In2Zn3O6 [P21/m] by r2SCAN meta-GGA -> hydrostatic bulk modulus 136 GPa
IrNi4Ti [C2/m] by r2SCAN meta-GGA -> hydrostatic bulk modulus 230 GPa
1T-MnSe2 [P-3m1] by r²SCAN+rVV10 -> hydrostatic bulk modulus 31.3 GPa [measured: MnSe2 (Pa-3): bulk modulus = 56.1 GPa (powder, synchrotron X-ray diffraction in a diamond-anvil cell)]
Co3Ni2CuS8 [R3m] by r2SCAN meta-GGA -> hydrostatic bulk modulus 114 GPa